Calculated properties

formula  symmetry  measured  functional  bulk modulus [GPa]
CuRuNb  I4mm  -  SevenNet-l3i5 (machine-learned potential)  202
cubic Laves phase Pt2La  -  -  r²SCAN  156
titanium diselenide (TiSe2)  R-3m  -  r2SCAN+rVV10  35
TiHf2O6  P42/mnm  -  MACE-MPA-0 (machine-learned potential)  206
Cu3SiSe4  I-42m  -  r2SCAN+rVV10  79
Al3In2As4Sb  Imm2  -  PET-OMat-S (machine-learned potential)  55
KRbGeF6  P312  -  PET-MAD-S 1.6 (machine-learned potential)  20
VNiAg2S4  P-42m  -  r²SCAN  32
tetragonal barium molybdate  -  bulk modulus 56 GPa (scheelite, high-pressure synchrotron powder X-ray diffraction)  r2SCAN+rVV10  68
Bi3SbS2Se2Te2  Pm  -  PET-OMat-S+D3(BJ) (machine-learned potential)  34
NiCo7  P-6m2  -  r²SCAN  227
Ca2BaCl6  P-31m  -  r²SCAN  26
TiHf5N5  C2/m  -  r²SCAN  247
Au2ScY2  P4/mbm  -  PET-OMAD-S (machine-learned potential)  80
LiAgZn2Si2O8H2  P1  -  r2SCAN+D4  94
MgCa2N  R-3m  -  r²SCAN  36